Simulation summary

Ti3Pd5 [P4/mmm], at 20 GPa | r2SCAN | cell volume per atom 14.0 Å3/atom
tetragonal B2NAs [P-4m2] | PBEsol | cell volume per atom 9.5 Å3/atom
orthorhombic Cu2GeS2Te [Imm2], ε_[010] = +2%, uniaxial | r²SCAN-L | cell volume per atom 21.3 Å3/atom
triclinic ZnV2O6 [P-1] | r2SCAN | cell volume per atom 11.1 Å3/atom; vs experimental value: ZnV2O6 (C2): volume 11.07 Å³/atom (diffraction)
tetragonal In4GaN5 [I-4] | vdW-DF-C09 | cell volume per atom 15.0 Å3/atom
Mg2ScAl [P4/mmm] | PET-OMAD-S (machine-learned potential) | cell volume per atom 20.3 Å3/atom
Rb4CrSe4 [P42/nmc] | r²SCAN+rVV10 | cell volume per atom 35.3 Å3/atom
orthorhombic SrZrSi2O7 [Cmcm] | r²SCAN+D3(BJ) | cell volume per atom 12.9 Å3/atom; vs experimental value: SrZrSi2O7 (P21/c): volume 13.28 Å³/atom (295 K, diffraction)